Simulation summary

With DFT-r2SCAN, we obtain for V3Ni5Sb5 (C2) an average volume per atom of 18.2 Å^3/atom.

With r2SCAN+rVV10, we obtain for Cs3KTl2H6 (P-3m1) an average volume per atom of 24.6 Å^3/atom.

With DFT-r2SCAN, we obtain for C15 SrIr2 an average volume per atom of 19.0 Å^3/atom.

Calculations on B5N2P2As (I-4m2) (under 5 GPa pressure) with GFN1-xTB (tight binding) yield an average volume per atom of 9.5 Å^3/atom.

Calculations on HfNiPt2 (P4/mmm) with DFT-r2SCAN yield an average volume per atom of 15.0 Å^3/atom.

Calculations on Ca5Se4Te (I4/m) with WC yield an average volume per atom of 26.6 Å^3/atom.

Calculations on K2BiPuS4 (P2/m) with r2SCAN+rVV10 yield an average volume per atom of 26.8 Å^3/atom.

With DFT-PBEsol, we obtain for MnFeAuC (P2/m) an average volume per atom of 11.4 Å^3/atom.

Calculations on NiAs-type PtSn (P63/mmc) with AM05 yield an average volume per atom of 20.0 Å^3/atom. Experimentally, it has a volume of 19.78 Å³/atom (diffraction).

With mBEEF, we obtain for La2CuSi (Pmm2) an average volume per atom of 23.7 Å^3/atom.

With DFT-r2SCAN, we obtain for Ru3Pd (P63/mmc) an average volume per atom of 13.8 Å^3/atom.

Calculations on K3CaCr2Cl9 (P-3m1) with r2SCAN+U+rVV10 yield an average volume per atom of 25.7 Å^3/atom.

With DFT-PBEsol, we obtain for Ir3Si (I4/mcm) an average volume per atom of 13.6 Å^3/atom.

Calculations on Ag3Al4 (R-3m) with DFT-r2SCAN yield an average volume per atom of 16.5 Å^3/atom.

With DFT-PBEsol, we obtain for Na2ScBiSe2S2 (P2/m) ((001) plane strained biaxially by +0.5%) an average volume per atom of 23.2 Å^3/atom.

Calculations on LiAuSe (Cmcm) with PET-OMAD-S (machine-learned potential) yield an average volume per atom of 24.4 Å^3/atom.

With DFT-r2SCAN, we obtain for CoNiGeAs (Pmn21) an average volume per atom of 13.3 Å^3/atom.

With DFT-r2SCAN, we obtain for pyrite-type zinc disulfide an average volume per atom of 17.6 Å^3/atom.

With DFT-r2SCAN, we obtain for Ca2MgRu2 (Immm) an average volume per atom of 21.8 Å^3/atom.

Calculations on NiAs-type SnCu (P63/mmc) with DFT-PBEsol yield an average volume per atom of 18.3 Å^3/atom. Experiment gives it a volume of 19.33 Å³/atom (diffraction).

Calculations on MoOCl2 (Cm) with r2SCAN+U+rVV10 yield an average volume per atom of 19.9 Å^3/atom.

Calculations on BaGaSn3 (I4mm) with DFT-r2SCAN yield an average volume per atom of 29.6 Å^3/atom.

With DFT (LDA), we obtain for Zn2PN3 (Cmc21) an average volume per atom of 10.2 Å^3/atom.

Calculations on scandium oxysulfide (P-3m1) with DFT-r2SCAN yield an average volume per atom of 13.5 Å^3/atom. Measurements on Sc2O2S (P63/mmc) find a volume of 13.43 Å³/atom (diffraction).